| Compound | System | expt. | Theory | Cell volume per atom [Å³ per atom] |
|---|---|---|---|---|
| rhombohedral germanium telluride | at p = 0.5 GPa | GeTe (Fm-3m) at ambient pressure: volume = 27.27 Å³/atom (diffraction) | GGA-PBE | 27.5 |